Calculated properties

We ran PBEsol on Al$_3$BSb$_3$As (Amm2, orthorhombic) and found that its average volume per atom is 25 Å^3/atom.
We ran r²SCAN+rVV10 on InTa2Se4 (Pmm2) and found that its average volume per atom is 24 Å^3/atom.
We ran r2SCAN on Ti2NbSb (Ama2) and found that its average volume per atom is 18 Å^3/atom.
We ran r²SCAN+rVV10 on C$_{16}$H$_{14}$Cl$_2$N$_2$O$_2$ (P2$_1$/c, monoclinic) and found that its average volume per atom is 10 Å^3/atom.
We ran r2SCAN on HgAs$_2$ (I4$_1$22, tetragonal) and found that its average volume per atom is 26 Å^3/atom.
We ran HSE06 on TiPd$_2$ (I4/mmm, tetragonal) (+1% axial strain in the [100] direction) and found that its average volume per atom is 15 Å^3/atom.
When IrTeCl2 (C2/m) is calculated with r2SCAN, the average volume per atom is 24 Å^3/atom.
We ran r2SCAN on Si$_3$C (P$\bar{4}$m2, tetragonal) and found that its average volume per atom is 15 Å^3/atom.
When Zr$_6$CdAg (Pm$\bar{3}$, cubic) is calculated with r²SCAN+SOC, the average volume per atom is 22 Å^3/atom.
We ran PBEsol on Pt2Au (I4/mmm) and found that its average volume per atom is 16 Å^3/atom.
We ran r2SCAN on Ga$_2$Sb (P6$_3$/mmc, hexagonal) and found that its average volume per atom is 22 Å^3/atom.
When Na$_2$ScSbSe$_4$ (P2/m, monoclinic) is calculated with LDA, the average volume per atom is 23 Å^3/atom.
We ran r²SCAN+rVV10 on CuGePS (R3m) and found that its average volume per atom is 19 Å^3/atom.
We ran r2SCAN on Ba$_6$Sr$_2$RhPd (Fm$\bar{3}$m, cubic) and found that its average volume per atom is 50 Å^3/atom.
When La$_2$CoSb$_3$ (P4/nmm, tetragonal) is calculated with r²SCAN+rVV10, the average volume per atom is 28 Å^3/atom.
We ran PET-MAD-S 1.6+D3(BJ) (machine-learned potential) on XeF2 (I4/mmm) (-0.75% uniaxial strain along [001]) and found that its average volume per atom is 20 Å^3/atom.
When TaMo$_2$Te$_6$ (C2/m, monoclinic) is calculated with r²SCAN+rVV10, the average volume per atom is 26 Å^3/atom.
When Mg$_2$PoTe (I$\bar{4}$2d, tetragonal) is calculated with HSE06+D3, the average volume per atom is 33 Å^3/atom.
In experiments on unstrained PtS2 (P-3m1), the volume is 18.26 Å³/atom (diffraction). When PtS$_2$ (P6$_3$mc, hexagonal) ((0001) plane strained biaxially by +0.8%) is calculated with LDA, the average volume per atom is 18 Å^3/atom.
When K$_3$Zn$_2$Cl$_2$F$_5$ (I4/mmm, tetragonal) is calculated with r2SCAN, the average volume per atom is 17 Å^3/atom.
When SrAgIn (Pnma, orthorhombic) is calculated with r2SCAN, the average volume per atom is 27 Å^3/atom.
We ran LDA on In$_3$GaNAs$_3$ (P3m1, trigonal) and found that its average volume per atom is 23 Å^3/atom.
Measurements on Cs2Ga6Ge3Te14 (P-3m1) find a volume of 33.63 Å³/atom (293 K, diffraction). When Cs$_2$Ga$_6$Ge$_3$Te$_{14}$ (P$\bar{3}$m1, trigonal) is calculated with r²SCAN+rVV10, the average volume per atom is 34 Å^3/atom.
We ran r2SCAN on BeAl$_2$HfN$_4$ (Pc, monoclinic) and found that its average volume per atom is 11 Å^3/atom.
When Ti$_4$In$_3$ (P6$_3$/m, hexagonal) is calculated with r2SCAN, the average volume per atom is 19 Å^3/atom.
Experiment gives unstrained LiH (Fm-3m) a volume of 8.45 Å³/atom (diffraction). We ran r2SCAN on LiH (R3m, rhombohedral) ((0001) plane strained biaxially by -1.5%) and found that its average volume per atom is 8 Å^3/atom.
We ran r²SCAN+U on MgTi$_3$V$_5$O$_{16}$ (P1, triclinic) and found that its average volume per atom is 11 Å^3/atom.
We ran r2SCAN on Na2Si3O7 (P21/c) and found that its average volume per atom is 13 Å^3/atom.
When ordered Mg$_{0.25}$Zn$_{0.75}$O (I4/mmm, tetragonal) is calculated with r2SCAN, the average volume per atom is 10 Å^3/atom.
We ran r²SCAN+D3(BJ) on WSnS$_4$ (Pmmn, orthorhombic) and found that its average volume per atom is 21 Å^3/atom.
When TiZrCN (R3m) (-2.4% uniaxial strain along [1-100]) is calculated with LAK, the average volume per atom is 11 Å^3/atom.
We ran r2SCAN on La3Y13 (Amm2) and found that its average volume per atom is 35 Å^3/atom.